Compound  Symmetry  experimental value  Theory  Result
skutterudite CoSb3  -  linear thermal expansion coefficient 9.9 10⁻⁶/K (skutterudite, 300 to 800 K, synchrotron powder XRD), Grüneisen parameter 1.3 (powder, 300 K, 3αBVm/CV from X-ray expansion)  r2SCAN  average linear thermal expansivity at T = 300 K 8.5 ppm/K; mean α_L (300–1000 K) 8.9 ppm/K; direction-averaged linear thermal expansivity at 300 K from a full quasi-harmonic calculation 8.9 ppm/K; mean Gruneisen coefficient γ(300 K) 1.38; (∂P/∂T)_V at 300 K 2.3 MPa/K; ΔV_ZP/V_static 0.35 % of volume
cubic ordered InSb0.125As0.875  F-43m  -  r2SCAN+rVV10  average linear thermal expansivity at T = 300 K 5.1 ppm/K; mean α_L (300–1000 K) 5.5 ppm/K; direction-averaged linear thermal expansivity at 300 K from a full quasi-harmonic calculation 5.3 ppm/K; mean Gruneisen coefficient γ(300 K) 0.64; (∂P/∂T)_V at 300 K 0.88 MPa/K; ΔV_ZP/V_static 0.29 % of volume
Cu2ZnSnS4  I-42m  -  r2SCAN  average linear thermal expansivity at T = 300 K 9.7 ppm/K; mean α_L (300–1000 K) 10.6 ppm/K; direction-averaged linear thermal expansivity at 300 K from a full quasi-harmonic calculation 10.1 ppm/K; mean Gruneisen coefficient γ(300 K) 1.15; (∂P/∂T)_V at 300 K 2.2 MPa/K; ΔV_ZP/V_static 0.59 % of volume
hexagonal Ti5Si3  P6_3/mcm  linear thermal expansion coefficient 11 10⁻⁶/K (D8_8, Mn5Si3 type)  r2SCAN  average linear thermal expansivity at T = 300 K 7.7 ppm/K; mean α_L (300–1000 K) 8.7 ppm/K; direction-averaged linear thermal expansivity at 300 K from a full quasi-harmonic calculation 8.0 ppm/K; electronic component α_e of the coefficient of thermal expansion 0.1 ppm/K; mean Gruneisen coefficient γ(300 K) 1.40; (∂P/∂T)_V at 300 K 3.3 MPa/K
wolframite InTaO4  P2/c  -  r2SCAN  average linear thermal expansivity at T = 300 K 4.1 ppm/K; mean α_L (300–1000 K) 5.3 ppm/K; direction-averaged linear thermal expansivity at 300 K from a full quasi-harmonic calculation 4.1 ppm/K; mean Gruneisen coefficient γ(300 K) 0.88; (∂P/∂T)_V at 300 K 2.3 MPa/K; ΔV_ZP/V_static 0.55 % of volume
orthorhombic SiSe2  Ibam  volume 28.28 Å³/atom (diffraction), density 3.65 g/cm³  r2SCAN+rVV10  average linear thermal expansivity at T = 300 K 30.0 ppm/K; mean Gruneisen coefficient γ(300 K) 0.79; (∂P/∂T)_V at 300 K 1.0 MPa/K; ΔV_ZP/V_static 0.39 % of volume; equilibrium volume at 300 K 28.77 A^3/atom; density ρ at T = 300 K 3.58 g/cm3
cubic In7Sr11  Fm-3m  -  r2SCAN  average linear thermal expansivity at T = 300 K 17.4 ppm/K; mean α_L (300–1000 K) 17.5 ppm/K; direction-averaged linear thermal expansivity at 300 K from a full quasi-harmonic calculation 19.1 ppm/K; electronic component α_e of the coefficient of thermal expansion -0.1 ppm/K; mean Gruneisen coefficient γ(300 K) 1.25; (∂P/∂T)_V at 300 K 1.3 MPa/K
B-Ta2O5  C2/c  Ta2O5 (phase not stated): linear thermal expansion coefficient 3.6 10⁻⁶/K  r2SCAN  average linear thermal expansivity at T = 300 K 3.3 ppm/K; mean α_L (300–1000 K) 4.3 ppm/K; direction-averaged linear thermal expansivity at 300 K from a full quasi-harmonic calculation 3.3 ppm/K; mean Gruneisen coefficient γ(300 K) 0.49; (∂P/∂T)_V at 300 K 1.3 MPa/K; ΔV_ZP/V_static 0.49 % of volume
orthorhombic V3SrO7  Pnma  V3SrO7 (Pmmn): volume 13.40 Å³/atom (187 K, diffraction)  r2SCAN+U  average linear thermal expansivity at T = 300 K 8.5 ppm/K; direction-averaged linear thermal expansivity at 300 K from a full quasi-harmonic calculation 8.0 ppm/K; mean Gruneisen coefficient γ(300 K) 0.24; (∂P/∂T)_V at 300 K 0.53 MPa/K; ΔV_ZP/V_static 0.86 % of volume; equilibrium volume at 300 K 13.90 A^3/atom
cubic Co7Sc4Ge6  Im-3m  -  r2SCAN  average linear thermal expansivity at T = 300 K 11.5 ppm/K; mean α_L (300–1000 K) 12.3 ppm/K; direction-averaged linear thermal expansivity at 300 K from a full quasi-harmonic calculation 12.2 ppm/K; electronic component α_e of the coefficient of thermal expansion 0.1 ppm/K; mean Gruneisen coefficient γ(300 K) 1.72; (∂P/∂T)_V at 300 K 4.7 MPa/K
D03 Co3Fe  -  -  r2SCAN  average linear thermal expansivity at T = 300 K 8.7 ppm/K; mean α_L (300–1000 K) 9.4 ppm/K; direction-averaged linear thermal expansivity at 300 K from a full quasi-harmonic calculation 9.0 ppm/K; electronic component α_e of the coefficient of thermal expansion 0.1 ppm/K; mean Gruneisen coefficient γ(300 K) 1.48; (∂P/∂T)_V at 300 K 5.1 MPa/K
monoclinic Mo2Ca3O7  Cc  -  r2SCAN+U  average linear thermal expansivity at T = 300 K 7.6 ppm/K; mean α_L (300–1000 K) 8.9 ppm/K; direction-averaged linear thermal expansivity at 300 K from a full quasi-harmonic calculation 7.8 ppm/K; mean Gruneisen coefficient γ(300 K) 1.33; (∂P/∂T)_V at 300 K 3.4 MPa/K; ΔV_ZP/V_static 0.70 % of volume
A15 AlMo3  Pm-3n  linear thermal expansion coefficient 8 10⁻⁶/K (approximate)  r2SCAN  average linear thermal expansivity at T = 300 K 6.0 ppm/K; mean α_L (300–1000 K) 6.6 ppm/K; direction-averaged linear thermal expansivity at 300 K from a full quasi-harmonic calculation 6.2 ppm/K; electronic component α_e of the coefficient of thermal expansion 0.1 ppm/K; mean Gruneisen coefficient γ(300 K) 1.69; (∂P/∂T)_V at 300 K 4.2 MPa/K
sillenite TiBi12O20  -  volume 16.09 Å³/atom (293 K, diffraction)  r2SCAN  average linear thermal expansivity at T = 300 K 17.2 ppm/K; mean α_L (300–1000 K) 18.0 ppm/K; mean Gruneisen coefficient γ(300 K) 1.46; (∂P/∂T)_V at 300 K 3.1 MPa/K; ΔV_ZP/V_static 0.58 % of volume; equilibrium volume at 300 K 16.45 A^3/atom
2H-FeCuO2  -  -  r2SCAN+U  average linear thermal expansivity at T = 300 K 6.1 ppm/K; mean α_L (300–1000 K) 7.5 ppm/K; direction-averaged linear thermal expansivity at 300 K from a full quasi-harmonic calculation 6.2 ppm/K; mean Gruneisen coefficient γ(300 K) 0.93; (∂P/∂T)_V at 300 K 2.7 MPa/K; ΔV_ZP/V_static 0.69 % of volume
Heusler GaFeCo2  -  -  r2SCAN  average linear thermal expansivity at T = 300 K 10.6 ppm/K; mean α_L (300–1000 K) 11.7 ppm/K; direction-averaged linear thermal expansivity at 300 K from a full quasi-harmonic calculation 11.2 ppm/K; electronic component α_e of the coefficient of thermal expansion 0.4 ppm/K; mean Gruneisen coefficient γ(300 K) 1.83; (∂P/∂T)_V at 300 K 6.1 MPa/K